{"formula": "Rb₂CoMnS₄", "sg": "C2, no. 5", "xc": "r²SCAN", "largest atomic moment [μB]": 3.14, "magnetisation [T]": 0.00, "lead of parallel spins over the best other order [meV per magnetic atom]": -261}
{"formula": "CaYAgS₃", "sg": "R3m, no. 160", "xc": "an independent-particle absorption spectrum (r2SCAN, shifted to HSE06's gap)", "electronic permittivity by independent particles": 5.55, "long-wave birefringence by independent particles": 0.020, "long-wave refractive index by independent particles": 2.36, "spread of the onset of absorption between polarisations [eV]": 0.09, "theoretical height of the onset of absorption above the band gap [eV]": 0.81}
{"formula": "rock-salt NaBr", "sg": "Fm-3m", "experiment": "volume = 26.64 Å³/atom (diffraction)", "xc": "LDA", "volume [Å³ per atom]": 24.3}
{"formula": "pyrite-type PdAs₂", "xc": "r²SCAN", "mean ε2 of the transitions between bands from 800 to 2500 nm": 29.3, "mean absorption of a small sphere in water from 700 to 1350 nm [μm² per μm³]": 2.9, "mean absorption of a small sphere in water from 400 to 700 nm [μm² per μm³]": 8.6}
{"formula": "ScTiN₂", "sg": "R3̄m, no. 166", "xc": "r2SCAN, for the best-conducting or the mean polarisation", "energy of the lowest plasmon for the best-conducting or the mean polarisation [eV]": 1.98}
{"formula": "Ruddlesden-Popper K₃Ni₂F₇", "xc": "r²SCAN", "density [g/cm³]": 3.64, "energy above competing phases [meV/atom]": -1, "cohesive energy [eV/atom]": 4.20}
{"formula": "Zn₂SSe", "sg": "P3m1, no. 156", "case": "+0.8% biaxial strain in the (0001) plane", "xc": "SevenNet-0 (machine-learned potential)", "volume [Å³ per atom]": 22.1}
{"formula": "AlB2-type ScB₂", "case": "at 15 GPa", "experiment": "ScB2 (P6/mmm): bulk modulus = 196 GPa (powder, high-pressure X-ray diffraction)", "xc": "PBEsol", "bulk modulus [GPa]": 256}
{"formula": "NiAs₂O₆", "sg": "P3̄1m, no. 162", "experiment": "ordered moment = 2.11 μB (for Ni, neutron powder diffraction)", "xc": "r2SCAN+U", "largest atomic moment [μB]": 1.75, "magnetisation [T]": 0.00, "lead of parallel spins over the best other order [meV per magnetic atom]": -6}
{"formula": "sphalerite (ZnS)", "case": "+1% uniaxial strain along [111]", "xc": "PET-MAD-S 1.6 (machine-learned potential)", "energy relative to the unstrained cell [meV/atom]": 0.693, "uniaxial stress, positive in tension [GPa]": 1.155}
{"formula": "CdZnSi₂O₆", "sg": "C2/c, no. 15", "xc": "r2SCAN, averaged at 300 K", "mean hole mass [mₑ]": 3.07}
{"formula": "Ge2ScGaTe5", "sg": "P3m1", "xc": "rVV10", "energy of formation [eV per atom]": -0.41}